DFT results

When RhY3Si2 in Pnma is calculated with hybrid DFT (HSE06), the calculated band gap is 0.0 eV.
We ran GW (G0W0@r2SCAN) on orthorhombic AlCsH4 and found that its calculated band gap is 8.2 eV.
When K2AsTe2 in Pnma is calculated with hybrid DFT (HSE06), the calculated band gap is 1.7 eV.
When GaCuSr in P63/mmc is calculated with WC, the calculated band gap is 0.0 eV.
When Fe2HgO4 in Fd-3m is calculated with hybrid DFT (HSE06), the calculated band gap is 2.5 eV.
Experiment gives Ga2O3 (C2/m) a band gap of 4.9 eV (monoclinic). We ran GW (G0W0@r2SCAN) on β-Ga2O3 and found that its calculated band gap is 4.8 eV.
We ran hybrid DFT (HSE06) on NiAc2CeO6 in C2/m and found that its calculated band gap is 3.5 eV.
When Mg4Se3S in Pmm2 is calculated with DD-r2SCANH with spin-orbit coupling, the calculated band gap is 4.6 eV.
We ran hybrid DFT (HSE06) on FeCr2Ti3P6O24 in P1 and found that its calculated band gap is 1.0 eV.
We ran DFT (r2SCAN) on BeAcBrF4 in C2/m and found that its calculated band gap is 4.6 eV.
When Fe2HgBr6Cl2 in P-3 is calculated with r2SCAN+U+rVV10, the calculated band gap is 1.8 eV.
When In4Ag4S6TeSe in P1 (using the Ag4Tl4S6TeSe cell parameters) is calculated with SCAN0, the calculated band gap is 2.1 eV.
When NpNi2Na2S4 in C2/m is calculated with hybrid DFT (HSE06), the calculated band gap is 1.8 eV.
When Ge4C in R3m (+3% biaxial strain in the (0001) plane) is calculated with hybrid DFT (HSE06), the calculated band gap is 0.0 eV.
When TaZrTe4 in C2/m is calculated with r2SCAN+rVV10, the calculated band gap is 0.0 eV.
We ran hybrid DFT (HSE06) on TiTeS in P21/m and found that its calculated band gap is 0.0 eV.
We ran hybrid DFT (HSE06) on FrPtAtO6 in P312 and found that its calculated band gap is 2.1 eV.
When AuB4 in R-3m is calculated with HISS+SOC, the calculated band gap is 0.0 eV.
When Mg7Sn2Bi2 in R-3m is calculated with hybrid DFT (HSE06) (remark: without spin-orbit coupling), the calculated band gap is 0.2 eV.
When Cd2SiS4 in I-42m is calculated with hybrid DFT (HSE06), the calculated band gap is 3.3 eV.
We ran DFT (r2SCAN) on Mo2IrPt in Pmm2 and found that its calculated band gap is 0.0 eV.
When IrCo in Fddd is calculated with PBEsol+DMFT, the calculated band gap is 0.0 eV.
When VNi4Si5 in P3m1 is calculated with HSE12s+SOC, the calculated band gap is 0.0 eV.
When Tl2O in R-3m is calculated with hybrid DFT (HSE06), the calculated band gap is 1.2 eV.
We ran evGW0 on PbS5 in P21/m and found that its calculated band gap is 0.9 eV.
We ran hybrid DFT (HSE06) on Pb2TlNaCl8 in P2/m and found that its calculated band gap is 2.3 eV.
When C14H16CoO9 in P-1 is calculated with hybrid DFT (HSE06), the calculated band gap is 3.7 eV.
Experiment gives Sb2Se3 (orthorhombic, Pnma) a band gap of 1.2 eV. When Sb2Se3 in C2/m is calculated with hybrid DFT (HSE06), the calculated band gap is 0.8 eV.
When KSbCl6 in C2/c is calculated with r2SCAN+rVV10, the calculated band gap is 2.4 eV.
We ran hybrid DFT (HSE06) on CuTm2B4O10 in P21/c (remark: 4f levels left out) and found that its calculated band gap is 3.9 eV.
Experiment gives YPO4 (I41/amd) an optical gap of 8.55 eV (powder, 7 K, exciton peak in VUV luminescence excitation spectrum). We ran CAM-B3LYP on xenotime YPO4 in I41/amd (with r2SCAN cell and atomic positions) and found that its calculated band gap is 11.2 eV.
We ran hybrid DFT (HSE06) on GaSrF5 in I4/m and found that its calculated band gap is 8.3 eV.